Measurements on KY3F10 (Fm-3m, 112 atoms per cell, 293 K, diffraction) yield a unit cell volume of 1542 Å³.

By experiment, one obtains for Pb2SnO4 (tetragonal description, ambient phase, P42/mbc, Z = 4, single crystal, single-crystal X-ray diffraction) a unit cell volume of 479.6 Å³.

By experiment, one obtains for UAl3 (AuCu3 type, Pm-3m, Z = 1, made by interdiffusion of Al into U) a unit cell volume of 77.64 Å³.

By experiment, one obtains for Fe2O3 (hematite, R-3c, hexagonal axes, 30 atoms per cell) a unit cell volume of 302.6 Å³.

By experiment, one obtains for CrCoSi (Pnma, 12 atoms per cell, powder, Guinier X-ray diffraction) a unit cell volume of 143.3 Å³.

Measurements on K2PdN4O12 (P21/c, Z = 4, diffraction) yield a unit cell volume of 1161 Å³.

Measurements on Ti3Au (A15, Pm-3n, 8 atoms per cell) yield a unit cell volume of 132.4 Å³.

By experiment, one obtains for BaNaPO4 (glaserite type, P-3m1, 14 atoms per cell) a unit cell volume of 198.7 Å³.

By experiment, one obtains for CrGaCo2 (Fm-3m, 16 atoms per cell, diffraction) a unit cell volume of 195.6 Å³.

By experiment, one obtains for Cr2Ti (MgZn2 type (C14), P63/mmc, 12 atoms per cell, high-temperature form) a unit cell volume of 167.7 Å³.

By experiment, one obtains for Ga3Pt2 (P-3m1, 5 atoms per cell, diffraction) a unit cell volume of 79.73 Å³.

Measurements on LiTaO3 (ferroelectric R3c, R3c, hexagonal axes, Z = 6, 300 K, hexagonal setting, powder XRD) yield a unit cell volume of 316.7 Å³.